DFT results

Experiment gives LuPO4 (I41/amd) a Debye temperature of 495.1 K (single crystal, from elastic constants). Within r2SCAN, zircon-type LuPO4 (space group I41/amd) is found to have a max. phonon frequency of 1193 cm-1, a zone-center wavenumber ν$_{LO}$ of the highest longitudinal mode of 1193 cm-1, a first moment of the normalized phonon density of states of 482 cm-1, a first-moment Debye temperature of 924 K, a width of the widest forbidden frequency range between phonon bands of 302 cm-1 and a phonon zero-point energy E$_{ZP}$ of 89.6 meV/atom. Within r2SCAN, monoclinic K3Fe(CN)6 (space group P21/c) is found to have a max. phonon frequency of 2182 cm-1. Within r2SCAN+rVV10, BaZnOTe (space group No. 186) is found to have a max. phonon frequency of 579 cm-1, a first moment of the normalized phonon density of states of 174 cm-1, a first-moment Debye temperature of 334 K, a width of the widest forbidden frequency range between phonon bands of 148 cm-1, a phonon zero-point energy E$_{ZP}$ of 32.4 meV/atom and a specific heat at constant volume at 298 K of 0.265 J/(g K). CaGeO$_{3}$ (space group No. 88) was studied in r2SCAN, where its max. phonon frequency equals 822 cm-1, its first moment of the normalized phonon density of states equals 381 cm-1, its first-moment Debye temperature equals 731 K, its width of the widest forbidden frequency range between phonon bands equals 69 cm-1, its phonon zero-point energy E$_{ZP}$ equals 70.9 meV/atom and its specific heat at constant volume at 298 K equals 0.579 J/(g K). Sr2CuRhO6 (space group I4/m) was studied in r2SCAN (remark: may be too low, without LO-TO splitting), where its max. phonon frequency equals 646 cm-1. Within r2SCAN, BiAl(BO3)2 (space group C2) is found to have a max. phonon frequency of 1492 cm-1, a zone-center wavenumber ν$_{LO}$ of the highest longitudinal mode of 1492 cm-1, a first moment of the normalized phonon density of states of 541 cm-1, a first-moment Debye temperature of 1038 K, a width of the widest forbidden frequency range between phonon bands of 150 cm-1 and a phonon zero-point energy E$_{ZP}$ of 100.6 meV/atom. Within r2SCAN, BaPbSi$_{2}$O$_{6}$ (space group No. 63) is found to have a max. phonon frequency of 1160 cm-1, a zone-center wavenumber ν$_{LO}$ of the highest longitudinal mode of 1160 cm-1, a first moment of the normalized phonon density of states of 418 cm-1, a first-moment Debye temperature of 801 K, a width of the widest forbidden frequency range between phonon bands of 113 cm-1 and a phonon zero-point energy E$_{ZP}$ of 77.7 meV/atom. Within r2SCAN, GeSi (space group P-6m2) is found to have a max. phonon frequency of 470 cm-1, a first moment of the normalized phonon density of states of 263 cm-1, a first-moment Debye temperature of 505 K, a width of the widest forbidden frequency range between phonon bands of 33 cm-1, a phonon zero-point energy E$_{ZP}$ of 49.0 meV/atom and a specific heat at constant volume at 298 K of 0.424 J/(g K). Experiment gives SrRuO3 (orthorhombic distorted perovskite, Pnma) a Debye temperature of 368 K (ceramic, calorimetric, thermal relaxation calorimetry). Within r2SCAN, SrRuO$_{3}$ (space group No. 12) is found to have a max. phonon frequency of 749 cm-1, a first moment of the normalized phonon density of states of 353 cm-1, a first-moment Debye temperature of 678 K, a width of the widest forbidden frequency range between phonon bands of 51 cm-1, a phonon zero-point energy E$_{ZP}$ of 65.7 meV/atom and a specific heat at constant volume at 298 K of 0.405 J/(g K). Within r2SCAN+rVV10, KP (space group No. 19) is found to have a max. phonon frequency of 379 cm-1, a zone-center wavenumber ν$_{LO}$ of the highest longitudinal mode of 374 cm-1, a first moment of the normalized phonon density of states of 176 cm-1, a first-moment Debye temperature of 337 K, a width of the widest forbidden frequency range between phonon bands of 53 cm-1 and a phonon zero-point energy E$_{ZP}$ of 32.7 meV/atom. TlRe$_{3}$Se$_{4}$Cl$_{2}$ (space group No. 2) was studied in r2SCAN+rVV10, where its max. phonon frequency equals 313 cm-1, its first moment of the normalized phonon density of states equals 172 cm-1, its first-moment Debye temperature equals 330 K, its width of the widest forbidden frequency range between phonon bands equals 26 cm-1, its phonon zero-point energy E$_{ZP}$ equals 32.0 meV/atom and its specific heat at constant volume at 298 K equals 0.203 J/(g K). Within r2SCAN+U, V$_{2}$O$_{2}$F$_{3}$ (space group No. 2) is found to have a max. phonon frequency of 755 cm-1, a zone-center wavenumber ν$_{LO}$ of the highest longitudinal mode of 723 cm-1, a first moment of the normalized phonon density of states of 349 cm-1, a first-moment Debye temperature of 670 K, a width of the widest forbidden frequency range between phonon bands of 0 cm-1 and a phonon zero-point energy E$_{ZP}$ of 65.0 meV/atom. Within r2SCAN, MnFeB$_{2}$ (space group No. 38) is found to have a max. phonon frequency of 807 cm-1, a first moment of the normalized phonon density of states of 424 cm-1, a first-moment Debye temperature of 814 K, a width of the widest forbidden frequency range between phonon bands of 127 cm-1, a phonon zero-point energy E$_{ZP}$ of 78.9 meV/atom and a specific heat at constant volume at 298 K of 0.531 J/(g K). Within r2SCAN, SrBiO$_{2}$Br (space group No. 63) is found to have a max. phonon frequency of 583 cm-1, a zone-center wavenumber ν$_{LO}$ of the highest longitudinal mode of 583 cm-1, a first moment of the normalized phonon density of states of 221 cm-1, a first-moment Debye temperature of 424 K, a width of the widest forbidden frequency range between phonon bands of 27 cm-1 and a phonon zero-point energy E$_{ZP}$ of 41.1 meV/atom. La$_{2}$O$_{2}$(O$_{2}$) (space group No. 12) was studied in r2SCAN, where its max. phonon frequency equals 907 cm-1, its first moment of the normalized phonon density of states equals 283 cm-1, its first-moment Debye temperature equals 542 K, its width of the widest forbidden frequency range between phonon bands equals 370 cm-1, its phonon zero-point energy E$_{ZP}$ equals 52.5 meV/atom and its specific heat at constant volume at 298 K equals 0.368 J/(g K). La$_{3}$YCu$_{2}$O$_{8}$ (space group No. 99) was studied in r2SCAN (remark: has imaginary modes; may be too low, without LO-TO splitting), where its max. phonon frequency equals 583 cm-1. Tl$_{6}$TeO$_{6}$ (space group No. 148) was studied in r2SCAN, where its max. phonon frequency equals 634 cm-1, its first moment of the normalized phonon density of states equals 210 cm-1, its first-moment Debye temperature equals 403 K, its width of the widest forbidden frequency range between phonon bands equals 60 cm-1, its phonon zero-point energy E$_{ZP}$ equals 39.1 meV/atom and its specific heat at constant volume at 298 K equals 0.196 J/(g K). Cs$_{3}$SiF$_{7}$ (space group No. 127) was studied in r2SCAN, where its max. phonon frequency equals 769 cm-1, its zone-center wavenumber ν$_{LO}$ of the highest longitudinal mode equals 765 cm-1, its first moment of the normalized phonon density of states equals 262 cm-1, its first-moment Debye temperature equals 503 K, its width of the widest forbidden frequency range between phonon bands equals 159 cm-1 and its phonon zero-point energy E$_{ZP}$ equals 48.7 meV/atom. Within r2SCAN, Ga5P3Se3 (space group Pmm2) is found to have a max. phonon frequency of 393 cm-1, a zone-center wavenumber ν$_{LO}$ of the highest longitudinal mode of 393 cm-1, a first moment of the normalized phonon density of states of 209 cm-1, a first-moment Debye temperature of 401 K, a width of the widest forbidden frequency range between phonon bands of 40 cm-1 and a phonon zero-point energy E$_{ZP}$ of 38.9 meV/atom. ilmenite-type ZnGeO$_{3}$ was studied in r2SCAN, where its max. phonon frequency equals 721 cm-1, its zone-center wavenumber ν$_{LO}$ of the highest longitudinal mode equals 709 cm-1, its first moment of the normalized phonon density of states equals 388 cm-1, its first-moment Debye temperature equals 745 K, its width of the widest forbidden frequency range between phonon bands equals 10 cm-1 and its phonon zero-point energy E$_{ZP}$ equals 72.2 meV/atom. Measurements on GaTe (monoclinic, C2/m) find a Debye temperature of 158 K. GaTe (space group No. 166) was studied in r2SCAN+rVV10, where its max. phonon frequency equals 290 cm-1, its first moment of the normalized phonon density of states equals 135 cm-1, its first-moment Debye temperature equals 258 K, its width of the widest forbidden frequency range between phonon bands equals 78 cm-1, its phonon zero-point energy E$_{ZP}$ equals 25.0 meV/atom and its specific heat at constant volume at 298 K equals 0.242 J/(g K). Within r2SCAN, Ni$_{2}$PtSi$_{4}$ (space group No. 166) is found to have a max. phonon frequency of 423 cm-1, a first moment of the normalized phonon density of states of 249 cm-1, a first-moment Debye temperature of 478 K, a width of the widest forbidden frequency range between phonon bands of 0 cm-1, a phonon zero-point energy E$_{ZP}$ of 46.3 meV/atom and a specific heat at constant volume at 298 K of 0.359 J/(g K). Within r2SCAN, AgAlS$_{2}$ (space group No. 156) is found to have a max. phonon frequency of 482 cm-1 and a zone-center wavenumber ν$_{LO}$ of the highest longitudinal mode of 482 cm-1. Within r2SCAN, Y$_{6}$Zn$_{23}$ (space group No. 225) is found to have a max. phonon frequency of 230 cm-1, a first moment of the normalized phonon density of states of 137 cm-1, a first-moment Debye temperature of 264 K, a width of the widest forbidden frequency range between phonon bands of 0 cm-1, a phonon zero-point energy E$_{ZP}$ of 25.6 meV/atom and a specific heat at constant volume at 298 K of 0.341 J/(g K). Within r2SCAN+rVV10, Rb$_{2}$SnAs$_{2}$ (space group No. 72) is found to have a max. phonon frequency of 237 cm-1, a first moment of the normalized phonon density of states of 105 cm-1, a first-moment Debye temperature of 201 K, a width of the widest forbidden frequency range between phonon bands of 19 cm-1, a phonon zero-point energy E$_{ZP}$ of 19.5 meV/atom and a specific heat at constant volume at 298 K of 0.276 J/(g K). LaAlTeO$_{6}$ (space group No. 163) was studied in r2SCAN, where its max. phonon frequency equals 779 cm-1, its first moment of the normalized phonon density of states equals 402 cm-1, its first-moment Debye temperature equals 771 K, its width of the widest forbidden frequency range between phonon bands equals 14 cm-1, its phonon zero-point energy E$_{ZP}$ equals 74.7 meV/atom and its specific heat at constant volume at 298 K equals 0.414 J/(g K). Within r2SCAN, BaHo$_{2}$PdO$_{5}$ (space group No. 127) is found to have a max. phonon frequency of 719 cm-1, a first moment of the normalized phonon density of states of 282 cm-1, a first-moment Debye temperature of 540 K, a width of the widest forbidden frequency range between phonon bands of 126 cm-1, a phonon zero-point energy E$_{ZP}$ of 52.4 meV/atom and a specific heat at constant volume at 298 K of 0.286 J/(g K). CsGdTe$_{4}$ (space group No. 125) was studied in r2SCAN+rVV10, where its max. phonon frequency equals 179 cm-1, its first moment of the normalized phonon density of states equals 89 cm-1, its first-moment Debye temperature equals 171 K, its width of the widest forbidden frequency range between phonon bands equals 34 cm-1, its phonon zero-point energy E$_{ZP}$ equals 16.6 meV/atom and its specific heat at constant volume at 298 K equals 0.184 J/(g K). Within r2SCAN, BaNpO$_{4}$(OH)·H$_{2}$O (space group No. 2) is found to have a max. phonon frequency of 3625 cm-1, a zone-center wavenumber ν$_{LO}$ of the highest longitudinal mode of 3625 cm-1, a first moment of the normalized phonon density of states of 682 cm-1, a first-moment Debye temperature of 1308 K, a width of the widest forbidden frequency range between phonon bands of 1861 cm-1 and a phonon zero-point energy E$_{ZP}$ of 126.8 meV/atom. K2Na(NH2)3 (space group P42/m) was studied in r2SCAN, where its max. phonon frequency equals 3456 cm-1, its first moment of the normalized phonon density of states equals 887 cm-1, its first-moment Debye temperature equals 1701 K, its width of the widest forbidden frequency range between phonon bands equals 1779 cm-1, its phonon zero-point energy E$_{ZP}$ equals 164.9 meV/atom and its specific heat at constant volume at 298 K equals 1.30 J/(g K). Within r2SCAN+rVV10, CuAsO4 (space group C2/m) is found to have a max. phonon frequency of 755 cm-1, a zone-center wavenumber ν$_{LO}$ of the highest longitudinal mode of 752 cm-1, a first moment of the normalized phonon density of states of 436 cm-1, a first-moment Debye temperature of 837 K, a width of the widest forbidden frequency range between phonon bands of 0 cm-1 and a phonon zero-point energy E$_{ZP}$ of 81.1 meV/atom. LuSBr (space group Pmmn) was studied in r2SCAN+rVV10, where its max. phonon frequency equals 350 cm-1, its zone-center wavenumber ν$_{LO}$ of the highest longitudinal mode equals 348 cm-1, its first moment of the normalized phonon density of states equals 155 cm-1, its first-moment Debye temperature equals 297 K, its width of the widest forbidden frequency range between phonon bands equals 6 cm-1 and its phonon zero-point energy E$_{ZP}$ equals 28.8 meV/atom.